Computed values

monoclinic CaFeAs₂ (P2₁/m) by r2SCAN => B_0 60 GPa
tetragonal RbNaMg₂As₂ (P4mm) by SG4 => B_0 23 GPa
Ba4GaIr2O10 (Cmc21) by r2SCAN => B_0 104 GPa
rhombohedral ZnSc₂HfO₆ (R-3) by PBEsol => B_0 132 GPa
tetragonal TiW₃Mn₄ (P-4m2) by r2SCAN => B_0 130 GPa
cubic CsMgPO₄·6H₂O by r2SCAN => B_0 50 GPa
rhombohedral ScAu₄ZnAl₂ (R-3m) by r2SCAN => B_0 116 GPa
BaSrSc6Ta2Os6Sb2 (P4mm) by r2SCAN => B_0 78 GPa
tetragonal SrTe₂ (I4/mcm) by r2SCAN+rVV10 => B_0 37 GPa
tetragonal NaZnAs (P4/nmm) by r2SCAN => B_0 44 GPa
Sn(BF4)2 (C2/m) by r2SCAN+rVV10 => B_0 46 GPa
tetragonal Hf₂FePd₉ (P4/mmm) by r2SCAN => B_0 190 GPa
monoclinic MnNi₂S₆ (C2/m) by rVV10 => B_0 44 GPa
orthorhombic Ba₂PbTiO₆ (Pmc2₁) by r2SCAN => B_0 112 GPa
MgMn2WO6 (P21/c) by r2SCAN+U => B_0 161 GPa
tetragonal Bi₂GaO₆ (P4₂/mnm) by r2SCAN => B_0 163 GPa
Mn2CuSn2 (Pmma) by r2SCAN => B_0 76 GPa
O'3-NaNiO2 (C2/m) by r2SCAN, Reuss's bound, as under hydrostatic pressure => B_0 128 GPa [observed: bulk modulus 119.6 GPa (monoclinic Jahn-Teller distorted layered, 290 K, high-pressure neutron powder diffraction)]
tetragonal MnCuAl₂ (I4/mmm) by r2SCAN => B_0 109 GPa
AgAu3 (I4/mmm) by r2SCAN => B_0 140 GPa
orthorhombic AgZnAl (Imm2) by r2SCAN => B_0 95 GPa
monoclinic Zr₃C₂N (C2/c) by r2SCAN => B_0 242 GPa
AlB2-type MgB2 (P6/mmm) by PET-OMAD-S (machine-learned potential) => B_0 153 GPa [observed: bulk modulus 155 GPa (hexagonal MgB2 (AlB2 type), powder, 300 K, synchrotron x-ray diffraction in diamond anvil cell)]
tetragonal AgCuZnPbSe₄ (I-4) by PET-OMat-S (machine-learned potential) => B_0 48 GPa
monoclinic Ca₂CoVO₆ (P2₁/c) by r2SCAN+U => B_0 200 GPa
hexagonal LaMgPt (P-62m) by r2SCAN => B_0 76 GPa
Ca3Y3N5 (P-1) by r2SCAN => B_0 92 GPa
tetragonal CuInSiSe₄ (I-4) by r2SCAN => B_0 39 GPa
rhombohedral Mg₃Cd₄Se₇ (R3m) by r2SCAN => B_0 51 GPa
tetragonal CoPdPt₂ (P4/mmm) by r2SCAN => B_0 227 GPa
Ag2Cr3NbS8 (C2) by r2SCAN => B_0 84 GPa
hexagonal Sn₂ZnN (P6₃/mmc), in the unit cell of Ti₂ZnN by PBEsol => B_0 310 GPa